Simulation summary

BeCdS$_{2}$ in #33, gap: HSE06, wavelength: 589, thickness: 500 by r2SCAN with independent particles and HSE06's gap, at 589 nm => n at 589 nm (for ħω < direct E$_{g}$) 2.38, optical birefringence at λ = 589 nm (provided ħω is below the direct bandgap) 0.059
RbNaAgSb in P21/m by r2SCAN+rVV10 => electron effective mass m$_{n}$* (density of states) 0.43 m_e, effective conduction band density of states (300 K) 7e+18 cm^-3, energy of the next conduction band above the lowest one 0.72 eV, hole effective mass 1.1 m_e, m*$_{DOS}$,h 1.2 m_e, effective density of states for holes at T = 300 K 3.5e+19 cm^-3
Ga$_{2}$AlLi$_{3}$O$_{6}$ in #12 by RPA@r2SCAN (remark: doubtful: it includes the strain energy of another functional's geometry) => formation energy from the elements -2.50 eV atom⁻¹
PdPtFe$_{3}$Mn in #25 by TM (remark: doubtful: it includes the strain energy of another functional's geometry) => formation energy from the elements 0.04 eV atom⁻¹
Ba2ZnS3 in Pnma by HSE06 => calculated minimum vertical gap between the valence and conduction bands 2.99 eV, calculated E$_{g}$^SOC 2.96 eV; vs expt.: band gap = 3.18 eV (powder, optical absorption spectrum)
SnBa$_{3}$P$_{3}$ in #14 by r2SCAN+rVV10 => mean force-constant self-term for Ba 56 N/m, mean force-constant self-term for Sn 162 N/m, mean force-constant self-term for P 86 N/m
diaspore (AlO$_{2}$H) by B3LYP => C$_{33}$ 238 GPa, C$_{44}$ 97.0 GPa, C$_{66}$ 122 GPa
In$_{4}$ZnBa$_{3}$ in #59 by r²SCAN => N(E$_{F}$) 0.45 per eV per atom
BSF in #38 by r2SCAN+rVV10 => hole mass along the a-axis 0.39 m_e, hole effective mass along [001] 2.1 m_e, hole effective mass along b 2.2 m_e
PuCaF$_{6}$ in #225 by r²SCAN => electron effective mass m* 23.00 m_e
AgNiLa$_{2}$ in #123 by SevenNet-0 (machine-learned potential) => C$_{11}$ 71.56 GPa, C$_{12}$ 42.93 GPa, C$_{13}$ 43.59 GPa, C$_{33}$ 75.50 GPa, C$_{44}$ -105.6 GPa
Ag2ZnCoF6 in P21/c by r2SCAN+U => V$_{zz}$ at the Ag nucleus -2.94 ×10²¹ V/m², EFG asymmetry parameter η at the Ag site 0.18, V$_{zz}$ at the Zn nucleus 0.28 ×10²¹ V/m², EFG asymmetry parameter η at the Zn site 0.36, magnitude of e²qQ/h at the Zn site 0.837 MHz, frequency of the uppermost Zn NQR line 0.245 MHz
Zr3GaC2 in P63/mmc by r²SCAN => formation energy from the elements -0.92 eV atom⁻¹
BaTi8O16 in P-1 by r2SCAN+U => electron effective mass m$_{n}$* (density of states) 11 m_e, effective conduction band density of states (300 K) 8.6e+20 cm^-3, spacing of the two lowest conduction bands in the spin channel of the CBM 0.00 eV, hole effective mass 42 m_e, m*$_{DOS}$,h 14 m_e, effective density of states for holes at T = 300 K 1.3e+21 cm^-3
Nb$_{4}$CSb$_{2}$P in #164 by LAK => density of states within about 0.2 eV of the Fermi energy 0.542 states/eV per atom
ScMg2Cu9 in R-3m by r²SCAN => Sc 3d partial density of states at the Fermi level per eV per Sc atom 1.20, Cu 3d partial density of states at the Fermi level per eV per Cu atom 0.11
Zn$_{7}$Cu$_{5}$Mg in #44 by r²SCAN => average Bader charge of Mg 1.61 e, average Bader charge of Cu -0.30 e, average Bader charge of Zn -0.01 e
CrB-type SrSi, (010) facet, terminated by Sr over Si by r²SCAN => surface relaxation Δz of the outer Sr atoms (relative to the slab center, outward positive) -0.03 angstrom
Cd3ZnS4 in R-3m, at 4 GPa by B1WC => optical absorption threshold at 10 per micron 3.501 eV, 589 nm reflectivity 24.00 %, refractive index at 589 nm 2.921, extinction coefficient k at 589 nm 0.007, refractive index at 193 nm 1.778, extinction coefficient k at 193 nm 2.307
stibnite-type Bi$_{2}$S$_{3}$, sulfur vacancy defect, 4c site (0.21, 0.25, 0.31) by HSE06 (remark: further charges may be stable) => (+2/0) charge transition level above the VBM 1.59 eV, (+2/0) charge transition level below the CBM 0.39 eV
InPd$_{2}$Ti in #123 by r2SCAN+D3(BJ)-ATM => density of states within about 0.2 eV of the Fermi energy 0.523 states/eV per atom, mean Fermi speed 3.710 10⁵ m/s
V$_{3}$Ba$_{2}$O$_{9}$ in #4, ε = +2.25% along [001], all other strain components zero by GGA-PBEsol => wavenumber of the lowest-lying optical phonon at the Brillouin zone centre (negative if imaginary) 51.78 1/cm
TiSb$_{2}$ in #140 by r2SCAN + SOC (remark: The undoped crystal's own electrons and holes change the coefficient by 10 μV/K or more up to 10²¹ per cm³ at 300 K, up to 10²¹ at 600 K and up to 10²¹ at 900 K, and the second set's often at heavier doping and lower temperature too. Those values, of which some even have their sign reversed, hang on the overlap, and on giving electrons and holes the same relaxation time. HSE06 gives these bands no gap) => Seebeck coefficient S$_{a}$ of the undoped material at 300 K -10 uV/K, Seebeck coefficient S$_{a}$ of the undoped material at 600 K -14 uV/K, Seebeck coefficient S$_{a}$ of the undoped material at 900 K -9 uV/K, intrinsic S$_{cc}$(300 K) -41 uV/K, intrinsic S$_{cc}$(600 K) -49 uV/K, intrinsic S$_{cc}$(900 K) -23 uV/K
Zn$_{4}$Gd$_{8}$Ba$_{5}$O$_{21}$ in #87 by r2SCAN and HSE06 => ion-clamped dielectric constant 4.06, ionic contribution to the dielectric constant 16.4, refractive index 2.01, double refraction 0.006, reflectivity below the band gap 0.113, α$_{e}$ 67.1 Å³ per formula unit
Pd$_{3}$Nb$_{2}$ in #71 by HSE06 => average volume per atom 15.7 Å³ per atom
Y$_{2}$Sc$_{2}$O$_{6}$H$_{2}$Se in #194 by G0W0@r2SCAN (with r2SCAN's spin-orbit coupling added) => calculated direct QP gap (G₀W₀+SOC) 3.25 eV, calculated E$_{g}$,dir − E$_{g}$ (G0W0+SOC) 0.00 eV
ordered SrGe$_{0.75}$Si$_{0.25}$ in #25 by r²SCAN (remark: metallic, and in good metals electrons carry most of the heat) => ratio of bulk to shear moduli (K/G) 1.37, speed of sound (longitudinal) 4.43 km s⁻¹, transverse wave speed c$_{T}$ 2.69 km s⁻¹, v$_{m}$ 2.98 km s⁻¹, T$_{D}$ 290 K, minimal lattice thermal conductivity (k$_{min}$) 0.59 W/mK
ordered InAs$_{0.875}$P$_{0.125}$ in #216, arsenic on the indium site, Wyckoff site 16e at 0.13, 0.13, 0.13, growth conditions giving the lowest defect formation energy by r2SCAN+rVV10 with HSE06 band edges (remark: further charges may be stable) => defect formation energy at the valence band maximum (q = +1) 0.76 eV, defect formation energy at the valence band maximum (q = 0) 1.29 eV
zinc-blende GaN in F-43m by HSE06+D3 => formation energy from the elements -0.65 eV atom⁻¹; vs expt.: GaN (P63mc): formation enthalpy = -160 kJ/mol
AsPO$_{5}$ in #19 by r²SCAN => average Bader charge of As 3.04 e, average Bader charge of P 3.90 e, average Bader charge of O -1.39 e
NaScTiO4 in Pmc21, (010) surface by r2SCAN+rVV10 (remark: the crystal distorts in a learned potential) => surface semi-local DFT electron affinity (EA) 3.97 eV, surface ionization potential (semilocal DFT) 7.02 eV
Cu2MgSnSe4 in Pmn21 by r²SCAN => mean Bader atomic volume of copper 15.6 Å³, mean Bader atomic volume of magnesium 7.0 Å³, mean Bader atomic volume of tin 21.8 Å³, mean Bader atomic volume of selenium 33.1 Å³